DFT results

PdSn3 in Cmce
functional: r2SCAN
mean atomic volume: 23.0 Å3/atom
experimental value: volume 22.60 Å³/atom (diffraction)